Task: estimate the r2SCAN with HSE06 band edges result for a substitutional phosphorus impurity at the selenium site (P_Se) in BiRhSe [P213] (at the defect's most favorable μ limit).
Answer: formation energy with Fermi level at valence band top (charge 0) 1.45 eV and formation energy with Fermi level at valence band top (charge -1) 1.45 eV

Task: estimate the r2SCAN+rVV10 result for As6ScSr3Zr2 [C2/m].
Answer: calculated band gap 0.00 eV

Q: What does r2SCAN meta-GGA give for FeGeMnV [F-43m]?
A: The shear modulus is 146 GPa, the Young's modulus is 369 GPa, the Poisson ratio is 0.26, the density is 8.52 g/cm³, the hydrostatic bulk modulus is 258 GPa and the universal anisotropy index is 0.00.

Task: estimate the r2SCAN meta-GGA result for Ag3S4V [Pmn21].
Answer: shear modulus 10.6 GPa, Young's modulus 30.0 GPa, Poisson ratio 0.41, density 4.73 g/cm³, hydrostatic bulk modulus 55.6 GPa and universal anisotropy index 0.36

Task: estimate the r2SCAN meta-GGA result for the (110) surface of Th2Al3Si [Pmm2].
Answer: surface energy 1.21 J/m2

Task: estimate the r2SCAN meta-GGA result for BS5Y6 [C2/m].
Answer: interband ε2 (3 eV) 3.9 and interband ε2 (5 eV) 4.6

Q: What does r2SCAN meta-GGA give for GaIr2Y5 [I4/mcm]?
A: The magnetic moment is 0.06 μB/atom.

Task: estimate the Eliashberg theory (on r2SCAN's linear response, with PBEsol's spin-orbit correction) result for BIr6Th2 [Fm-3m].
Answer: Sommerfeld coefficient γ in r2SCAN, with any correction for spin-orbit coupling 18.68 mJ/(mol K²), superconducting temperature by anisotropic Eliashberg theory in r2SCAN, with any correction for spin-orbit coupling 0.5 K, electron-phonon coupling λ in r2SCAN, with any correction for spin-orbit coupling 0.42, superconducting temperature by isotropic Eliashberg theory in r2SCAN, with any correction for spin-orbit coupling 0.4 K, London penetration depth without defects in r2SCAN, with any correction for spin-orbit coupling 52 nm and coherence length without defects in r2SCAN, with any correction for spin-orbit coupling 1110 nm

Q: What does DFT (PBEsol) give for Cu3Ir2Pt [P-6m2] (+2.25% (0001) biaxial strain, out-of-plane dimension fixed)?
A: The lowest optical phonon at the zone centre (negative if imaginary) is 40.69 cm⁻¹.

Experiment gives O2S (Aea2) a = 6.07, b = 5.94, c = 6.14 Å (143 K, diffraction, on the paper's own axes). Experiment gives O2S (phase not stated) at ambient pressure a density of 1.9 g/cm³.
Task: estimate the HSE06+D3 result for O2S [Aea2] (external pressure of 1 GPa).
Answer: lattice constant a 5.921 Å, lattice constant b 5.781 Å, lattice constant c 5.999 Å, density 2.072 g/cm³, mean distance to the nearest neighbour 1.423 Å and shortest distance from S to its first shell of neighbours 1.423 Å

Q: What does the RPA on formation and cohesion (on r2SCAN's orbitals) give for Ca3AsN [Pm-3m]?
A: The cohesive energy by the RPA is 3.63 eV per atom.

Q: What does r2SCAN+rVV10 give for MnSb3 [Im-3]?
A: The magnetic moment is 0.00 μB/atom.

Q: What does r2SCAN meta-GGA give for Sc2RuSi2 [C2/m]?
A: The mean interband ε2 from 800 to 2500 nm is 31.

Task: estimate the r2SCAN meta-GGA result for GaPd4Sn3Y2 [P-4m2].
Answer: states at the Fermi level per eV per atom of its element (Y 4d) 0.77, states at the Fermi level per eV per atom of its element (Pd 4d) 0.25, states at the Fermi level per eV per atom of its element (Ga 4s) 0.035, states at the Fermi level per eV per atom of its element (Ga 4p) 0.34, states at the Fermi level per eV per atom of its element (Sn 5s) 0.028 and states at the Fermi level per eV per atom of its element (Sn 5p) 0.43

Q: What does r2SCAN meta-GGA give for CrNi3Sb4 [P-3m1]?
A: The interband ε2 (3 eV) is 14 and the interband ε2 (5 eV) is 8.4.

Task: estimate the HSE06 hybrid DFT result for C2H5ClN6PbS [P21/c].
Answer: calculated least direct gap 4.14 eV, calculated band gap with spin-orbit coupling 3.77 eV and calculated least direct gap with spin-orbit coupling 3.77 eV

Q: What does r2SCAN+rVV10 give for K2NbCl6 [P4/mnc]?
A: The quadrupole coupling size (Nb) is 99.6 MHz and the highest NQR line (Nb) is 16.5 MHz.

Q: What does r2SCAN meta-GGA give for CuMgZr4 [P4/mmm]?
A: The elastic constant (C11) is 149 GPa, the elastic constant (C12) is 34.2 GPa, the elastic constant (C13) is 66.5 GPa, the elastic constant (C33) is 102 GPa, the elastic constant (C44) is 59.1 GPa and the elastic constant (C66) is 18.1 GPa.

Task: estimate the r2SCAN+rVV10 result for Ga15Ge30Se55 glass (remark: a learned potential made the glass; this method failed its lab check; its conductivities tend to be low).
Answer: Allen-Feldman thermal conductivity at 300 K 0.201 W/(m K) and thermal diffusivity at 300 K 0.137 mm²/s

Task: estimate the r2SCAN meta-GGA result for ordered Ta0.5Nb0.5P [Imm2].
Answer: mean Bader charge (Ta) 1.33 e, mean Bader charge (Nb) 1.24 e and mean Bader charge (P) -1.28 e

Task: estimate the r2SCAN+rVV10, averaged at 300 K result for Mg9Zn2O10(OH)F [P21/m].
Answer: mean hole mass 11.08 mₑ

Task: estimate the DFT-LDA result for a neutral Mg vacancy in Ca2MgNi2 [P4/mbm] (30-atom cell).
Answer: density of states within about 0.4 eV of the Fermi level 0.651 states/eV per atom

Q: What does r2SCAN+rVV10 give for BiBr11 [P-1]?
A: The mean Bader charge (Bi) is 1.50 e and the mean Bader charge (Br) is -0.14 e.

Task: estimate the PBEsol+DMFT result for C10H22MnN4O16P4 [P-1] (external pressure of 7.5 GPa).
Answer: largest lasting moment of a d shell in the paramagnet 4.837 μB and largest instantaneous moment of a d shell 4.853 μB